Simulation summary

According to r2SCAN+rVV10, LiTc$_{2}$Br$_{8}$ (P1, no. 1) has a hole mass (at 2° from a) of 5.9 m_e and a hole mass (at 8° from the normal to the ac plane) of 38 m_e. According to r2SCAN+rVV10, C$_{17}$H$_{12}$N$_{2}$O (P$\bar{1}$, no. 2) has an electron mass (at 6° from a) of 6.8 m_e, an electron mass (at 9° from c) of 11 m_e and an electron mass (at 3° from the normal to the ac plane) of 48 m_e. At the r²SCAN level, Sr$_{2}$CuO$_{3}$ (101) (Immm, no. 71) (top layer Sr, then O) (remark: The ionisation energy lies outside the usual range, so it may be wrong) shows a moment within spheres of topmost atoms (Cu) of 0.50 μB. According to r²SCAN, CuHfSnS$_{4}$ (Imma, no. 74) has a field gradient Vzz (Cu) of -1.09 ×10²¹ V/m², a field gradient's asymmetry (Cu) of 0.96, a quadrupole coupling size (Cu) of 5.82 MHz, a highest NQR line (Cu) of 3.33 MHz, a field gradient Vzz (Hf) of -8.08 ×10²¹ V/m² and a field gradient's asymmetry (Hf) of 0.36. According to r2SCAN+rVV10, β-Ga$_{2}$O$_{3}$ (C2/m, no. 12) has an energy of formation of -2.15 eV per atom. Experiment gives it a formation enthalpy of -1089 kJ/mol (298 K, Kubaschewski thermochemical tables). According to HSE06 with spin–orbit coupling, low-temperature monoclinic BaBiO$_{3}$ (P2$_{1}$/c, no. 14) has a undoped carriers of each sign (600 K) of 2.2e+17 per cm³ and a undoped carriers of each sign (900 K) of 2.8e+18 per cm³. At the r2SCAN+rVV10 level, NiB(110)/Ca$_{3}$WO$_{6}$(10$\bar{1}$) shows a shortest distance across of 1.41 Å and an interface dipole of 0.604 eV. According to r²SCAN, Ca$_{3}$Ag$_{8}$ (Im$\bar{3}$m, no. 229) has an elastic constant (C11) of 76.1 GPa, an elastic constant (C12) of 46.2 GPa and an elastic constant (C44) of 25.0 GPa. At the r²SCAN level, BaLaMg4Pt2 (Amm2) shows a shear modulus of 24.8 GPa, a Young's modulus of 63.9 GPa, a Poisson ratio of 0.29, a density of 6.40 g/cm³, a hydrostatic bulk modulus of 49.2 GPa and a universal anisotropy index of 0.86. According to r2SCANh, ordered Sr$_{0.5}$Ca$_{0.5}$O (R$\bar{3}$m, no. 166) has a theoretical band gap of 4.71 eV. At the r²SCAN level, SrFeTa$_{2}$N$_{4}$ (Cmcm, no. 63) shows a mean Bader charge (Sr) of 1.45 e, a mean Bader charge (Fe) of 0.81 e, a mean Bader charge (Ta) of 2.28 e and a mean Bader charge (N) of -1.71 e. According to rSCAN, NbPt (Pm$\bar{3}$m, no. 221) (remark: doubtful: it includes the strain energy of another functional's geometry) has an energy relative to the Pmma structure of 377.1 meV/atom. According to r²SCAN, V$_{4}$CAs$_{2}$N (P$\bar{3}$m1, no. 164) has a states at the Fermi level of 0.66 per eV per atom. At the r²SCAN level, Li$_{2}$RhIn (F$\bar{4}$3m, no. 216) shows a theoretical band gap of 0.00 eV. At the r²SCAN level, V$_{6}$CrMn (100) (Amm2, no. 38) (top layer V$_{3}$Cr, then V$_{3}$Mn) shows a work function of 4.69 eV. According to r2SCAN and HSE06, Ag$_{7}$AlF$_{12}$ (P$\bar{1}$, no. 2) has a strongest infrared line of 545 cm-1, a strongest infrared line's intensity of 936 km/mol, a total infrared intensity of 5656 km/mol and a highest polar longitudinal frequency of 598 cm-1.